{"compound": "monoclinic ordered Ga0.6Al0.4P", "space_group": "C2", "system": "(100) surface, slab thickness = 17.2 Å", "method": "r2SCAN", "surface electron affinity [eV]": 3.6}
{"compound": "BaSnP", "space_group": "P4/nmm", "method": "r2SCAN", "energy of the cheapest swap of two unlike atoms [eV]": 1.67}
{"compound": "orthorhombic F6Na2W", "space_group": "Immm", "method": "PBEsol", "formation energy [eV per atom]": -2.5}
{"compound": "trigonal DyMn2O6", "space_group": "P-31m", "method": "PBEsol", "remark": "not the ground state", "density of states within about 0.2 eV of the Fermi level [states/eV per atom]": 1.411, "spin polarisation near the Fermi level [%]": -31.68, "largest spin moment on one atom [μB]": 4.992}
{"compound": "monoclinic Bi2CLa4", "space_group": "P21/m", "method": "r²SCAN+rVV10", "electrons per atom (filled shells, La 5d)": 2.0, "electrons per atom (filled shells, La 4f)": 0.2, "band centre from the Fermi level (filled shells, La 4f) [eV]": -1.83, "electrons per atom (filled shells, C 2p)": 2.9, "band centre from the Fermi level (filled shells, C 2p) [eV]": -2.25, "electrons per atom (filled shells, Bi 6s)": 1.6}
{"compound": "orthorhombic ErFeO3", "space_group": "Pnma", "method": "HSE06", "remark": "4f levels left out", "calculated band gap [eV]": 3.7, "experiment": "ErFeO3 (Pnma): band gap 2.1 eV (nanostructure)"}
{"compound": "monoclinic CCaCo", "space_group": "P21/c", "method": "r2SCAN", "quadrupole coupling size (Co) [MHz]": 52.4, "highest NQR line (Co) [MHz]": 10.1, "field gradient Vzz (C) [×10²¹ V/m²]": 3.14, "field gradient's asymmetry (C)": 0.78}
{"compound": "orthorhombic Cl9In3Ti2", "space_group": "Cmc21", "method": "r²SCAN+U+rVV10", "largest spin moment within a sphere [μB]": 0.79, "best other order less best altermagnet [meV per magnetic atom]": -0.2}
{"compound": "orthorhombic B2LiNdO6Rb2", "space_group": "Pbcm", "method": "r2SCAN", "hole mass (along a) [m_e]": 3.3, "hole mass (along b) [m_e]": 10, "hole mass (along c) [m_e]": 24}
{"compound": "tetragonal Ga4LaNb2", "space_group": "I4/mmm", "method": "r2SCAN", "remark": "metallic, and in good metals electrons carry most of the heat", "bulk over shear modulus": 2.09, "longitudinal sound speed [km/s]": 5.01, "transverse sound speed [km/s]": 2.71, "mean sound speed [km/s]": 3.02, "Debye temperature [K]": 338, "minimum lattice thermal conductivity [W/(m K)]": 0.82}
{"compound": "tetragonal Pt8Re", "space_group": "I4/mmm", "method": "PBEsol", "remark": "without LO-TO splitting", "highest zone-center phonon frequency [cm⁻¹]": 178}
{"compound": "orthorhombic CaMg2Pt", "space_group": "Cmcm", "method": "r2SCAN", "unscreened plasma energy of free electrons [eV]": 5.01, "least unscreened plasma energy over polarisations [eV]": 4.30, "lowest plasmon [eV]": 8.86, "plasmonic quality −ε1/ε2 at 633 nm": 1.0, "sunlight absorbed by an opaque piece [%]": 31, "daylight through a 10 nm film [%]": 39}
{"compound": "cubic Cu3NiTe4", "space_group": "P-43m", "method": "r2SCAN", "formation energy [eV per atom]": -0.1}
{"compound": "tetragonal ordered Hg0.5Zn0.5Te", "space_group": "I-42d", "method": "Stillinger-Weber (force field)", "lowest optical phonon at the zone centre (negative if imaginary) [cm⁻¹]": 60.64}
{"compound": "monoclinic NaSH·H2O", "space_group": "C2/m", "method": "HSE06", "calculated band gap [eV]": 4.8}
{"compound": "orthorhombic RhSiTi", "space_group": "Pnma", "system": "(210) surface", "method": "r2SCAN", "surface energy [J/m²]": 2.1}
{"compound": "HfO2", "space_group": "Pca21", "system": "Al on Hf's site next to Si on Hf's site", "method": "HSE06", "binding energy (positive if they attract) (Al_Hf(0) + Si_Hf(0) → Al_Hf–Si_Hf(0)) [eV]": 0.69, "binding energy (positive if they attract) (Al_Hf(-1) + Si_Hf(0) → Al_Hf–Si_Hf(-1)) [eV]": 0.72, "binding energy (positive if they attract) (Al_Hf(-1) + Si_Hf(-2) → Al_Hf–Si_Hf(-3)) [eV]": 0.38}
{"compound": "triclinic Co2CuO8P2", "space_group": "P-1", "system": "300 K", "method": "r²SCAN+U", "frequency below which heat is carried (50%) [cm-1]": 64, "frequency below which heat is carried (90%) [cm-1]": 160}
{"compound": "tetragonal InNi7P2", "space_group": "I4/mmm", "method": "r2SCAN", "width of hyperbolic range [eV]": 0.00, "mean interband ε2 from 800 to 2500 nm": 42}
{"compound": "tetragonal BaCrNiO5Y", "space_group": "P4mm", "method": "LDA", "net magnetic moment [μB per atom]": 0.3}
{"compound": "triclinic AgAu9Sn2", "space_group": "P-1", "method": "r2SCAN", "states at the Fermi level per eV per atom of its element (Ag 4d)": 0.043, "states at the Fermi level per eV per atom of its element (Au 5d)": 0.088, "states at the Fermi level per eV per atom of its element (Sn 5s)": 0.076, "states at the Fermi level per eV per atom of its element (Sn 5p)": 0.55}
{"compound": "rhombohedral KO2Sc", "space_group": "R-3m", "system": "F on the O site", "method": "r²SCAN with HSE06 band edges", "remark": "further charges may be stable", "unpaired electrons (charge +1)": 0.00, "unpaired electrons (charge 0)": 1}
{"compound": "NaCl-type PY", "system": "electron carriers", "method": "HSE06+SOC", "Seebeck coefficient at 600 K (doping 1e+18 per cm³) [μV/K]": -16, "Seebeck coefficient at 600 K (doping 1e+19 per cm³) [μV/K]": -17, "Seebeck coefficient at 600 K (doping 1e+20 per cm³) [μV/K]": -26, "Seebeck coefficient at 600 K (doping 1e+21 per cm³) [μV/K]": -34}
{"compound": "monoclinic C7H5IO2", "space_group": "P21", "system": "at 3 GPa", "method": "r²SCAN+D3(BJ)", "volume [Å³ per atom]": 10, "experiment": "C7H5IO2 (P21) at ambient pressure: volume 11.98 Å³/atom (153 K, diffraction)"}
{"compound": "BaZnAsO", "space_group": "P-3m1", "method": "r2SCAN", "quadrupole coupling size (Zn) [MHz]": 4.11, "highest NQR line (Zn) [MHz]": 1.23, "field gradient Vzz (As) [×10²¹ V/m²]": 18.3, "field gradient's asymmetry (As)": 0.00, "quadrupole coupling size (As) [MHz]": 137, "highest NQR line (As) [MHz]": 68.7}
{"compound": "monoclinic Ir4Mg7Y3", "space_group": "C2/m", "method": "r2SCAN", "states at the Fermi level per eV per atom of its element (Y 4d)": 0.61, "states at the Fermi level per eV per atom of its element (Ir 5d)": 0.30}
{"compound": "cubic Mg31O32Zn", "space_group": "Pm-3m", "method": "r2SCAN", "vibrational free energy (50 K) [meV/atom]": 74, "vibrational free energy (100 K) [meV/atom]": 74, "vibrational free energy (200 K) [meV/atom]": 69, "vibrational free energy (298 K) [meV/atom]": 59, "vibrational free energy (600 K) [meV/atom]": -9, "vibrational free energy (1000 K) [meV/atom]": -154}
{"compound": "chalcopyrite GeP2Zn", "space_group": "I-42d", "method": "HSE06", "volume [Å³ per atom]": 20, "experiment": "volume 20.05 Å³/atom (diffraction)"}
{"compound": "rhombohedral CaMg2Pd4Sc", "space_group": "R-3m", "method": "r2SCAN", "permittivity at 633 nm (ε1)": -5.4, "permittivity at 633 nm (ε2)": 7.5}
{"compound": "SmPdPb", "space_group": "P-62m", "method": "r2SCAN", "states at the Fermi level [per eV per atom]": 0.39}
{"compound": "monoclinic Pb3S2Se", "space_group": "C2/c", "method": "HSE06", "calculated band gap [eV]": 0.8}
{"compound": "tetragonal O8ScV2Y", "space_group": "I-4", "system": "+0.75% (001) biaxial strain", "method": "PBEsol", "energy relative to the unstrained cell [meV/atom]": 1.131, "mean in-plane stress, positive in tension [GPa]": 2.179}